Sr3NiFe2O9 (space group P-3m1)
functional: r2SCAN
mean atomic spin moment of iron including its induced spin density: 4.05 μ_B

Ba-Ag-Ga compound BaAgGa3 (space group I4mm, #107), under biaxial strain of +2.4% in the (001) plane
functional: r2SCAN
minimum optical phonon frequency ω_min at the Γ point (imaginary modes negative): 60.29 cm^-1

beta-Si3N4, As_Si center
functional: r2SCAN with HSE06 band edges
remark: further charges may be stable
zero-phonon line for electron capture in charge state 0: 3.13 eV
relaxation energy for electron capture in charge state 0: 2.16 eV
mean phonon energy ħω for electron capture at q = 0: 61 meV
classical barrier height E_b for radiationless electron capture at defect charge 0: 0.11 eV
E_em (radiative e⁻ capture, initial charge 0): 0.97 eV
full width at half maximum of the emission band at room temperature for electron capture at charge 0: 0.94 eV

Ta4NbMo5 (space group P4/mmm)
functional: r2SCAN
⟨V_Bader⟩(Ta): 15.5 Å3
⟨V_Bader⟩(Nb): 15.0 Å3
⟨V_Bader⟩(Mo): 17.9 Å3

sodium gallium oxide Na8Ga2O7 (space group P2_1/c, #14), Vac_O center, at (0.04, 0.65, 0.61), Wyckoff 4e, for the growth condition that minimizes the defect's E_f
functional: r2SCAN with HSE06 band edges
remark: further charges may be stable
defect formation energy with E_F halfway between the VBM and CBM: 0.03 eV

francium potassium manganese fluoride Fr2KMn2F7 (space group I4/mmm, #139)
functional: r2SCAN+U
T_N: 45 K
magnetic transition temperature from mean-field theory (MFT): 87 K
paramagnetic Curie temperature θ_p: -93 K
energy width of the spin-wave spectrum: 9.0 meV
maximum magnon propagation speed: 3.7 km/s

ZrNi2Si2 in contact with β-Ga2O3(100)
functional: r2SCAN with HSE06 band edges
remark: this method failed its lab check
φ_Bn: 0.14 eV
φ_Bp: 4.04 eV

ZnCd2SeSTe (space group Imm2, #44)
functional: HSE06
density ρ: 5.304 g/cm3
average nearest-neighbor distance: 2.564 Å
mean interatomic distance between sulfur and its 4 nearest neighbouring atoms: 2.501 Å
mean interatomic distance between selenium and its 4 nearest neighbouring atoms: 2.580 Å

Ag3InI6O18 (space group P-1, #2)
functional: HSE06
calculated band-gap energy: 3.70 eV

vanadium sulfide V9S8 (space group P1, #1)
functional: r2SCAN
rate of change of the band gap with pressure: -29.0 meV/GPa
calculated ∂E_g/∂(ln V): 1.87 eV
calculated direct-gap volume deformation potential a_V: 1.55 eV
log-log slope of magnetic moment versus volume: 1.46
K: 64.4 GPa

Y-Pd-Pt-In compound Y2PdPt3In2 (space group P3m1, #156)
functional: r2SCAN
V/N: 20.2 Å³ per atom

Nb-Be compound NbBe3 (space group R-3m, #166)
functional: r2SCAN
bulk modulus B: 159 GPa

stillwellite-type BaBPO5, p-type transport
functional: r2SCAN + spin-orbit coupling
maximum S²σ/τ at room temperature: 8.5 ×10¹⁰ W/(m K² s)
maximum S²σ/τ at 600 K: 12 ×10¹⁰ W/(m K² s)
maximum S²σ/τ at 900 K: 12 ×10¹⁰ W/(m K² s)

cesium silver hafnium telluride CsAgHfTe3 (space group P2_1/m, #11), Ag_Cs center, in the growth limit that most favours this defect
functional: r2SCAN+rVV10 with HSE06 band edges
defect formation energy with E_F halfway between the VBM and CBM: 0.81 eV

orthorhombic Pt3Si, (010) face, terminated by Pt over PtSi
functional: r2SCAN
mean tensile surface stress (τ_11 + τ_22)/2: 1.6 N/m

palladium chromium fluoride PdCrF6 (space group P-1, #2)
functional: r2SCAN+U
Pugh's ductility index (B/G): 1.52
longitudinal sound velocity: 4.46 km/s
v_t: 2.64 km/s
mean sound velocity v_m: 2.93 km/s
characteristic Debye temperature Θ: 381 K
minimum lattice thermal conductivity κ_min: 1.0 W/(m K)

gallium tin sulfide Ga2Sn2S5 (space group Pna2_1, #33)
functional: rVV10
V/N: 24.4 Å³ per atom
observed: volume = 23.33 Å³/atom (diffraction)

VPd2 in contact with InAs(001)
functional: r2SCAN with HSE06 band edges
remark: this method failed its lab check
φ_Bn: -0.35 eV
φ_Bp: 0.60 eV

hcp Au, +0.5% strain applied along the [11-20] axis
functional: HSE06
remark: doubtful: the k-mesh, or the interpolation on it, may be too coarse
minimum optical phonon frequency ω_min at the Γ point (imaginary modes negative): 42.14 cm^-1

lanthanum vanadium nickel oxide La2VNiO6 (space group R-3, #148), under biaxial strain of -1% in the (0001) plane
functional: PBEsol
remark: not the ground state
calculated band-gap energy: 0.00 eV

lutetium aluminum oxide Lu3AlO6 (space group Cmc2_1, #36), F_O center, Wyck. 8b, frac. coords. 0.16 0.02 0.27
functional: r2SCAN with HSE06 band edges
remark: further charges may be stable
unpaired-spin count for q = +1: 0.00
unpaired-spin count for q = 0: 1

Pd2La3B2N3 (space group I4/mmm, #139)
functional: r2SCAN
La 5d partial density of states at the Fermi level per eV per La atom: 0.53
La 4f partial density of states at the Fermi level per eV per La atom: 0.078
Pd 4d partial density of states at the Fermi level per eV per Pd atom: 0.23
B 2p partial density of states at the Fermi level per eV per B atom: 0.39
N 2p partial density of states at the Fermi level per eV per N atom: 0.11

vaterite-type TmBO3 (space group C2/c, #15)
functional: HSE06
remark: 4f levels left out
calculated band-gap energy: 7.55 eV

euclase (BeAlSiO5H)
functional: r2SCAN
elastic constant C46: 12.8 GPa

Y2GeBr2 (space group R-3m, #166)
functional: r2SCAN+D3(BJ)
minimum optical phonon frequency ω_min at the Γ point (imaginary modes negative): 76.42 cm^-1

yttrium platinum silicide Y2Pt5Si2 (space group P4/mmm, #123)
functional: HSE06
remark: doubtful
density of states within about 0.2 eV of the Fermi energy: 0.289 states/eV per atom

Rb-K-Zn-Sn compound Rb3KZn2Sn2 (space group Pm, #6)
functional: r2SCAN
density-of-states mass of conduction electrons: 1.1 mₑ
300 K effective density of conduction-band states N_C: 3e+19 cm^-3
CB1–CB2 separation: 0.40 eV
m_h: 1.2 mₑ
valence band DOS mass: 1.6 mₑ
N_v at room temperature: 4.8e+19 cm^-3

potassium neptunium chloride KNp2Cl8 (space group P-1, #2)
functional: r2SCAN+U
K-site V_zz: -0.90 ×10²¹ V/m²
K-site field-gradient asymmetry parameter: 0.17
K quadrupolar coupling magnitude: 1.32 MHz
max. NQR freq. (K): 0.661 MHz

InCuGe2P4 (space group P-42_1m, #113)
functional: r2SCAN+rVV10
density ρ: 4.54 g/cm3
energy above the lowest-energy combination of other phases: 37 meV/atom
atomisation energy per atom: 3.79 eV atom⁻¹

copper scandium selenide CuScSe2 (space group C2/m, #12)
functional: r2SCAN
nearest-neighbour bond length d(Cu–Se): 2.38 Å
nearest-neighbour bond length d(Sc–Se): 2.64 Å

Fe-Ga compound FeGa3 (space group P4_2/mnm, #136), conduction-band electrons
functional: r2SCAN + spin-orbit coupling
remark: The undoped crystal's own electrons and holes change the coefficient by 10 μV/K or more up to 10¹⁹ per cm³ at 600 K and up to 10²⁰ at 900 K, and the second set's often at heavier doping and lower temperature too. Those values hang on the gap, and on giving electrons and holes the same relaxation time. HSE06 gives these bands a gap of 0.94 eV
thermoelectric power (TEP) at 900 K with doping of 1e+18 per cubic centimetre: -58 μV/K
thermoelectric power (TEP) at 900 K with doping of 1e+19 per cubic centimetre: -137 μV/K
thermoelectric power (TEP) at 900 K with doping of 1e+20 per cubic centimetre: -368 μV/K
thermoelectric power (TEP) at 900 K with doping of 1e+21 per cubic centimetre: -234 μV/K

titanium telluride Ti2Te (space group P6_3/mmc, #194)
functional: mBEEF
density of states within about 0.2 eV of the Fermi energy: 0.707 states/eV per atom